Calculated properties

## Al1 In1 S4 Si1 (Fdd2, no. 43)
r²SCAN results
mass per unit volume: 2.82 g cm⁻³
signed distance to the hull of all other phases (positive above): 38 meV/atom
cohesive energy Ec: 4.07 eV/atom

## MnFeS2O8 (Amm2), 2 + 2 superlattice
PBE results
magnetization M: 0.75 μ_B/atom

## Ga2 Ge1 O7 Si1 (Cm, no. 8)
PBEsol results
atomic volume: 10.9 Å3/atom

## C1 Mn1 O1 Si1 (Cm, no. 8), -0.75% biaxial strain in the (001) plane
revTPSS results
average electron effective mass: 1.28 mₑ

## C1 Si1 Th1 W2 (Cmcm, no. 63)
r²SCAN results
solar absorptance of a flat surface: 43 %
localized surface plasmon resonance quality factor −ε1/ε2 at 532 nm: 0.00
reflectance at 532 nm: 50 %
daylight transmittance at a film thickness of 10 nm: 28 %
variation of reflectance R with polarisation at 532 nm: 9 points
intermediate-to-maximum principal plasma frequency ratio: 0.81

## strontium nickel germanide Sr2Ni5Ge3 (R-3m, no. 166)
LDA results
calculated energy gap: 0.00 eV

## silver(I) nitrate (R-3c, no. 167), on the lattice of NaNO3
PBEsol results
remark: doubtful
average electron effective mass: 2.32 mₑ

## CrV2N3 (P-62m)
PBE results
magnetization M: 0.00 μ_B/atom

## Li-Sc-Pd compound LiScPd2 (Fm-3m, no. 225)
r²SCAN results
magnetization M: 0.00 μ_B/atom

## niobium-doped WS2 with a dopant concentration of 10^20.6 cm⁻³, grown at 1100 °C and anion share 0.8
HSE06 defect energies in mass action results
log₁₀ of the hole density in cm⁻³: 20.60
dopant supersaturation: -0.0411 eV

## zirconium titanium carbide ZrTiC2 (P4/mmm, no. 123)
PBE results
calculated energy gap: 0.00 eV

## Hg3AsSeI (P3)
r2SCAN+rVV10 results
signed distance to the hull of all other phases (positive above): 22 meV/atom

## B50 Na2 O18 Si5 (P1, no. 1)
r2SCAN+rVV10 results
signed distance to the hull of all other phases (positive above): 42 meV/atom
cohesive energy Ec: 6.40 eV/atom

## zinc-blende ZnS, +1.6% biaxial strain in the (001) plane
PBEsol results
calculated minimum vertical band gap: 1.962 eV
lab value: unstrained ZnS (zincblende, F-43m): band gap 3.54 eV (300 K, direct)

## Li2BaCd2Ge2 (R-3m)
r2SCAN with the coupling to phonons results
Sommerfeld constant γ from r2SCAN: 5.68 mJ/(mol K²)

## lithium mercury chloride Li2HgCl4 (I-42m, no. 121)
DD-r2SCANH with spin-orbit coupling results
calculated energy gap: 5.87 eV

## strontium palladium oxide SrPdO3 (Pnma, no. 62)
r²SCAN results
mass per unit volume: 6.50 g cm⁻³
cohesive energy Ec: 4.47 eV/atom

## Br5 Ce1 La2 Te2 (I4/mmm, no. 139)
r2SCAN+U results
calculated Eg^dir: 1.14 eV

## hafnium germanate (P-4m2, no. 115)
PBE results
lowest optical phonon frequency at Γ (imaginary shown as negative): 30.71 cm^-1

## manganese dioxide (Pbcn, no. 60)
HSE06 results
calculated Eg^dir: 2.50 eV
lab value: MnO2 (β, P42/mnm): band gap 0.26 eV

## S1 Te1 Zn2 (R3m, no. 160), -1% uniaxial strain along [0001]
PBE+U results
hole effective mass (harmonic mean over directions): 0.242 mₑ
strain energy per atom: 0.746 meV/atom
tension-positive uniaxial stress: -0.924 GPa

## CaTaN2 (P63/mmc)
r²SCAN results
mass per unit volume: 8.64 g cm⁻³
signed distance to the hull of all other phases (positive above): 74 meV/atom
cohesive energy Ec: 6.28 eV/atom
DOS at the Fermi level: 0.28 per eV per atom

## CsIrO4 (I41/amd)
HSE06 results
calculated Eg^dir: 1.74 eV

## AlB2-type ScB2 (P6/mmm)
PBE results
DOS within ~0.2 eV of EF: 0.310 states/eV per atom
average electron speed at the Fermi level: 5.955 10⁵ m/s

## F1 Li7 N2 (Cm, no. 8)
HSE06 results
calculated energy gap: 2.65 eV

## TlFe(SO4)2 (C2/m)
r²SCAN results
mass per unit volume: 4.31 g cm⁻³
cohesive energy Ec: 4.44 eV/atom

## tungsten molybdenum telluride WMoTe4 (Cm, no. 8), nanosheet, 1 layer
PBE+D3(BJ) results
cleavage energy Ecl: 0.58 J/m2

## mercury tin sulfide Hg2Sn3S8 (C2/m, no. 12)
HSE06 results
calculated Eg^dir: 1.63 eV

## hexagonal gallium(II) telluride (P6_3/mmc, no. 194), nanosheet, 3 layers
PBE+D3(BJ) results
cleavage energy Ecl: 0.31 J/m2

## β-zirconium nitride chloride
DD-r2SCANH with spin-orbit coupling results
calculated energy gap: 3.29 eV
lab value: band gap 2.5 eV

## Y3Ag2Al7 (R-3m)
r²SCAN results
formation energy: -0.50 eV/atom

## Na2PbF6 (P-31m)
r2SCAN+rVV10 results
average electron effective mass: 0.89 mₑ